Calculated properties

silicon diselenide (P3_221) | PET-OMAD-S (machine-learned potential) | V/N 25 Å³/atom; vs measured: SiSe2 (Ibam): volume = 28.25 Å³/atom (diffraction)
CdHgS2 (P-4m2) | r²SCAN (remark: doubtful: it includes the strain energy of another functional's geometry) | enthalpy of formation -0.5 eV atom⁻¹
Mg2Pt5Zn3 (Pmmm) | r²SCAN | theoretical density 13.85 g/cm^3 | energy relative to competing phases 15 meV per atom | cohesive energy 4.37 eV atom⁻¹ | density of states at the Fermi level 0.21 per eV per atom
OsAsP (Pmn21) | r²SCAN+rVV10 | frequency of the lowest-lying optic mode at the zone centre 146 cm-1 | max. Gamma-point phonon frequency (incl. LO/TO splitting) 493 cm-1 | mean infrared-active phonon frequency 216 cm-1